Simulation summary

Ni2Ge in Pnma; r2SCAN meta-GGA; a-axis plasma energy 4.2 eV; ω$_p$ (E ∥ b) 4.3 eV; c-axis plasma frequency 4.0 eV
1T-CoTe$_2$; r2SCAN meta-GGA; plasma frequency ω$_p$ 4.4 eV; rms Fermi velocity √⟨v_F²⟩ 0.62 ×10⁶ m/s; spin-summed density of states at the Fermi energy 0.45 per eV per atom; λ 0.50; electron–phonon transport coupling constant λ$_{tr}$ 0.48; phonon energy ħω where cumulative λ$_{tr}$(ω) reaches λ$_{tr}$/2 11 meV
Ta2MoRh in Fm-3m; PBEsol + spin-orbit coupling; plasma frequency ω$_p$ 5.1 eV; rms Fermi velocity √⟨v_F²⟩ 0.42 ×10⁶ m/s; logarithmic average phonon frequency ω$_{log}$ 14 meV; ħω̄_2 16 meV; product λ⟨ω²⟩ of electron-phonon coupling strength and mean-square phonon energy 210 meV²; phonon energy at which the cumulative electron-phonon coupling λ(ω) reaches half its total 13 meV
TiZnGaAl in Pmmm, #47; r2SCAN meta-GGA; a-axis plasma energy 5.4 eV; ω$_p$ (E ∥ b) 5.1 eV; c-axis plasma frequency 5.1 eV
CaAuAl in Pnma; r2SCAN meta-GGA; a-axis plasma energy 3.5 eV; ω$_p$ (E ∥ b) 4.5 eV; c-axis plasma frequency 4.1 eV
W$_2$N in P6$_3$/mmc, #194; r2SCAN meta-GGA; plasma frequency ω$_p$ 5.6 eV; rms Fermi velocity √⟨v_F²⟩ 0.52 ×10⁶ m/s; spin-summed density of states at the Fermi energy 0.54 per eV per atom; λ 0.60; electron–phonon transport coupling constant λ$_{tr}$ 0.64; phonon energy ħω where cumulative λ$_{tr}$(ω) reaches λ$_{tr}$/2 19 meV
HoAuAl in Pnma, #62; r2SCAN meta-GGA; a-axis plasma energy 2.8 eV; ω$_p$ (E ∥ b) 4.6 eV; c-axis plasma frequency 3.2 eV
Hf$_3$Si$_2$ in P4/mbm, #127; r2SCAN meta-GGA; a-axis plasma energy 3.3 eV; c-axis plasma frequency 4.0 eV
C14 Laves phase ScRe$_2$; PBEsol + spin-orbit coupling; plasma frequency ω$_p$ 3.7 eV; rms Fermi velocity √⟨v_F²⟩ 0.36 ×10⁶ m/s; spin-summed density of states at the Fermi energy 0.70 per eV per atom; λ 0.51; electron–phonon transport coupling constant λ$_{tr}$ 0.49; phonon energy ħω where cumulative λ$_{tr}$(ω) reaches λ$_{tr}$/2 17 meV
Sr$_2$CuGe$_3$ in Fmmm, #69; r2SCAN meta-GGA; plasma frequency ω$_p$ 1.7 eV; rms Fermi velocity √⟨v_F²⟩ 0.48 ×10⁶ m/s; spin-summed density of states at the Fermi energy 0.12 per eV per atom; λ 0.13; electron–phonon transport coupling constant λ$_{tr}$ 0.14; phonon energy ħω where cumulative λ$_{tr}$(ω) reaches λ$_{tr}$/2 13 meV
BaPt$_2$Al$_5$ in Immm, #71; r2SCAN meta-GGA; plasma frequency ω$_p$ 4.7 eV; rms Fermi velocity √⟨v_F²⟩ 0.78 ×10⁶ m/s; logarithmic average phonon frequency ω$_{log}$ 11 meV; ħω̄_2 16 meV; product λ⟨ω²⟩ of electron-phonon coupling strength and mean-square phonon energy 170 meV²; phonon energy at which the cumulative electron-phonon coupling λ(ω) reaches half its total 9.0 meV
Rh3NdC in Pm-3m; r2SCAN meta-GGA; plasma frequency ω$_p$ 2.6 eV; rms Fermi velocity √⟨v_F²⟩ 0.54 ×10⁶ m/s; logarithmic average phonon frequency ω$_{log}$ 16 meV; ħω̄_2 24 meV; product λ⟨ω²⟩ of electron-phonon coupling strength and mean-square phonon energy 130 meV²; phonon energy at which the cumulative electron-phonon coupling λ(ω) reaches half its total 16 meV
La$_2$Rh$_3$Si$_5$ in Ibam, #72; r2SCAN meta-GGA; a-axis plasma energy 2.1 eV; ω$_p$ (E ∥ b) 2.5 eV; c-axis plasma frequency 3.0 eV
La$_2$Rh$_2$Au in Cmmm, #65; PBEsol + spin-orbit coupling; a-axis plasma energy 3.9 eV; ω$_p$ (E ∥ b) 2.8 eV; c-axis plasma frequency 3.3 eV
TbGa3 in P63/mmc; r2SCAN meta-GGA; plasma frequency ω$_p$ 4.6 eV; rms Fermi velocity √⟨v_F²⟩ 0.79 ×10⁶ m/s; spin-summed density of states at the Fermi energy 0.24 per eV per atom; λ 0.35; electron–phonon transport coupling constant λ$_{tr}$ 0.36; phonon energy ħω where cumulative λ$_{tr}$(ω) reaches λ$_{tr}$/2 15 meV
CuAu-type NaBi; PBEsol + spin-orbit coupling; plasma frequency ω$_p$ 5.6 eV; rms Fermi velocity √⟨v_F²⟩ 1.02 ×10⁶ m/s; spin-summed density of states at the Fermi energy 0.31 per eV per atom; λ 0.47; electron–phonon transport coupling constant λ$_{tr}$ 0.63; phonon energy ħω where cumulative λ$_{tr}$(ω) reaches λ$_{tr}$/2 6.6 meV [experimental value: electron–phonon coupling constant = 0.62 (tetragonal, by McMillan's formula, heat capacity with McMillan formula)]